monoclinic HfO₂ (space group P2₁/c) by PET-OMAD-S (machine-learned potential) -> lowest zone-centre optic mode frequency (negative when imaginary) 115.2 cm-1, coefficient of linear expansion at 300 K averaged over the three principal axes 3.785 ppm/°C, Gruneisen gamma at 300 K 0.701, heat capacity Cp at 300 K 57.21 J/(mol K), entropy at 298.15 K 56.34 J/(mol K) [lab value: linear thermal expansion coefficient 6.5 10⁻⁶/K (monoclinic, 273 to 673 K), heat capacity 60.3 J/(mol K) (298.15 K, evaluated compilation), standard entropy 59.4 J/(mol K) (monoclinic, 298 K)]
double perovskite Ba₂NiMoO₆, element: Ni by PBEsol, harmonic -> edge ratio ν_high/ν_low of the lowest-frequency vibrational band gap calculated with PBEsol (1 if no gap opens) 1.04, ZPE (PBEsol) 57.1 meV atom⁻¹, vibrational entropy at 298 K (PBEsol) 225 J/(mol K), harmonic lattice specific heat at 298 K computed with the PBEsol functional 203 J/(mol K), average Ni vibrational frequency (PBEsol) 200 cm-1, Ni RMS thermal displacement per Cartesian direction at 298 K from PBEsol 0.067 Å
Mg5PbBi2 (space group R-3m) by PET-OMAD, quasi-harmonic to first order, at constant pressure (on a structure that the potential relaxed and DFT didn't) -> MLIP-predicted specific heat at constant pressure at 300 K 196.0 J/(mol K)
In₂S₃ (space group Imm2), element: In by PBEsol, harmonic -> edge ratio ν_high/ν_low of the lowest-frequency vibrational band gap calculated with PBEsol (1 if no gap opens) 1.64, ZPE (PBEsol) 34.8 meV atom⁻¹, vibrational entropy at 298 K (PBEsol) 174.0 J/(mol K), harmonic lattice specific heat at 298 K computed with the PBEsol functional 114.5 J/(mol K), average In vibrational frequency (PBEsol) 120 cm-1, In RMS thermal displacement per Cartesian direction at 298 K from PBEsol 0.131 Å [lab value: In2S3 (I41/amd): standard entropy 163.6 J/(mol K) (298.15 K, evaluated compilation); In2S3 (SOL-A): heat capacity 28.195 cal/(mol K) (298 K)]
Y₄PS₃ (space group Pm3̄m) by PBEsol -> coefficient of linear expansion at 300 K averaged over the three principal axes 10.18 ppm/°C, Gruneisen gamma at 300 K 1.679, heat capacity Cp at 300 K 187.12 J/(mol K), entropy at 298.15 K 229.12 J/(mol K)
LiIrAl₂ (space group Fm3̄m) by PBEsol -> lowest zone-centre optic mode frequency (negative when imaginary) 210.8 cm-1, coefficient of linear expansion at 300 K averaged over the three principal axes 10.15 ppm/°C, Gruneisen gamma at 300 K 1.663, heat capacity Cp at 300 K 87.88 J/(mol K), entropy at 298.15 K 98.76 J/(mol K)
AlB2-type TiB2 (space group P6/mmm) by PBEsol -> lowest zone-centre optic mode frequency (negative when imaginary) 525.5 cm-1, coefficient of linear expansion at 300 K averaged over the three principal axes 4.660 ppm/°C, CTE perpendicular to c at 300 K 3.437 ppm/°C, linear thermal expansivity along c at 300 K 7.107 ppm/°C, Gruneisen gamma at 300 K 1.281, heat capacity Cp at 300 K 43.74 J/(mol K) [lab value: linear thermal expansion coefficient 8.1 10⁻⁶/K (298 to 1573 K), linear thermal expansion coefficient 6.6 10⁻⁶/K (hexagonal, in the basal plane, 298 to 1273 K), linear thermal expansion coefficient 9.3 10⁻⁶/K (along c, 300 to 1073 K, push-rod dilatometry), heat capacity 10.58 cal/(mol K) (298 K)]
V₃BN (space group Cmcm) by a learned potential, quasi-harmonic to first order, at constant pressure, on a structure that the potential relaxed and DFT didn't -> MLIP-predicted specific heat at constant pressure at 300 K 91.5 J/(mol K)
antiperovskite La3InN (space group Pm-3m) by PET-OMAD-S (machine-learned potential) -> coefficient of linear expansion at 300 K averaged over the three principal axes 8.075 ppm/°C, Gruneisen gamma at 300 K 1.062, heat capacity Cp at 300 K 121.55 J/(mol K), entropy at 298.15 K 237.95 J/(mol K)
HfNb₃C₄ (space group Pm3̄m) by PET-OMAD-S (machine-learned potential) -> coefficient of linear expansion at 300 K averaged over the three principal axes 6.521 ppm/°C, Gruneisen gamma at 300 K 1.875, heat capacity Cp at 300 K 151.52 J/(mol K), entropy at 298.15 K 153.12 J/(mol K)
Cu3PoS3Cl (space group R3m), element: Cu by PBEsol, harmonic -> edge ratio ν_high/ν_low of the lowest-frequency vibrational band gap calculated with PBEsol (1 if no gap opens) 1.37, ZPE (PBEsol) 31.2 meV atom⁻¹, vibrational entropy at 298 K (PBEsol) 300.8 J/(mol K), average Cu vibrational frequency (PBEsol) 108 cm-1, copper mean force constant ⟨F⟩ calculated with PBEsol 63 N/m, Cu RMS thermal displacement per Cartesian direction at 0 K from PBEsol 0.0604 Å
PrOBr (space group P4/nmm), temperature: 300 by self-consistent phonons (a learned potential corrected by r2SCAN+rVV10, on DFT's structure as the potential relaxed it when warm) -> SCPH phonon free energy at 300 K using a machine-learned potential corrected to r2SCAN -9.1 meV atom⁻¹, S_vib (300 K, SCPH, r2SCAN-corrected MLIP) 92.7 J/(mol K), lowest temperature of dynamical stability from SCPH with an r2SCAN-corrected MLIP 0.0 K, degree of anharmonicity σ at 300 K from SCPH with a machine-learned potential corrected to r2SCAN, neglecting zero-point vibrations 0.18
C15 CaAl₂ by PBEsol -> lowest zone-centre optic mode frequency (negative when imaginary) 184.1 cm-1, coefficient of linear expansion at 300 K averaged over the three principal axes 15.78 ppm/°C, Gruneisen gamma at 300 K 1.524, heat capacity Cp at 300 K 71.73 J/(mol K), entropy at 298.15 K 85.26 J/(mol K) [lab value: standard entropy 85.4 J/(mol K) (298 K)]
NbCoB₂ (space group Pnma) by a learned potential, quasi-harmonic to first order, at constant pressure, on a structure that the potential relaxed and DFT didn't -> MLIP-predicted specific heat at constant pressure at 300 K 72.4 J/(mol K)
RaBaHf₂O₆ (space group Fm3̄m) by PBEsol, harmonic -> edge ratio ν_high/ν_low of the lowest-frequency vibrational band gap calculated with PBEsol (1 if no gap opens) 1.14, ZPE (PBEsol) 50.5 meV atom⁻¹, vibrational entropy at 298 K (PBEsol) 267 J/(mol K)
Li3Co5O8 (space group R-3m) by a learned potential, harmonic, on a structure that the potential relaxed and DFT didn't -> edge ratio ν_high/ν_low of the lowest-lying vibrational band gap predicted by an ML potential (1 for a gapless spectrum) 1, zero-point energy from a machine-learned potential 72.4 meV atom⁻¹, vibrational entropy at 298 K from a machine-learning potential 242 J/(mol K)